Computed values

We ran HISS on InRh₂Zn [Fm3̄m, #225] (on the lattice of LiRh2In) and found that its lowest zone-center optical phonon frequency (negative if imaginary) is 189.7 cm⁻¹.

When AlIr₂Ti [Fm3̄m, #225] (on the lattice of TiCo2Al) is calculated with PET-OMat-S (machine-learned potential), the lowest zone-center optical phonon frequency (negative if imaginary) is 165.1 cm⁻¹.

We ran PET-OMat-S (machine-learned potential) on CuAgCo₂ [R3̄m, #166] and found that its lowest zone-center optical phonon frequency (negative if imaginary) is 65.23 cm⁻¹.

We ran PET-OMat-S (machine-learned potential) on Au₂RuZr [P4/mmm, #123] and found that its lowest zone-center optical phonon frequency (negative if imaginary) is 87.53 cm⁻¹.

When Ni₃MnS₄ [P4̄3m, #215] (-2.25% biaxial strain in the (110) plane, other dimensions held) is calculated with PET-OMat-S (machine-learned potential), the lowest zone-center optical phonon frequency (negative if imaginary) is 107.7 cm⁻¹.

We ran r2SCAN on Al₃ZnBa [I4mm, #107] and found that its lowest zone-center optical phonon frequency (negative if imaginary) is 106.1 cm⁻¹.

When Au₃Pt [P4/mmm, #123] is calculated with HSE06, the lowest zone-center optical phonon frequency (negative if imaginary) is 62.79 cm⁻¹.

Experimentally, Be2RbBO3F2 (R32) has a size of the birefringence of 0.078 (at 400 nm). We ran r2SCAN on Be₂RbBO₃F₂ [R32, #155] and found that its lowest zone-center optical phonon frequency (negative if imaginary) is 75.95 cm⁻¹, its mean electronic dielectric constant ε∞ is 2.162, its polarization-averaged long-wavelength refractive index is 1.470 and its Δn (ne − no) is -0.071.

We ran HSE06 on SnPb₃STe₃ [R3m, #160] (+2% uniaxial strain along [0001], other dimensions held) and found that its lowest zone-center optical phonon frequency (negative if imaginary) is 27.02 cm⁻¹.

We ran PET-OMAD-S (machine-learned potential) on GaIn₂Au [R3m, #160] and found that its lowest zone-center optical phonon frequency (negative if imaginary) is 74.63 cm⁻¹.

When Zn₂RuY [I4/mmm, #139] is calculated with PET-OMAD-S (machine-learned potential), the lowest zone-center optical phonon frequency (negative if imaginary) is 122.0 cm⁻¹.

We ran HSE06 on Pb₂PtCaO₆ [Cmmm, #65] (+3% uniaxial strain along [100]) and found that its lowest zone-center optical phonon frequency (negative if imaginary) is 62.26 cm⁻¹.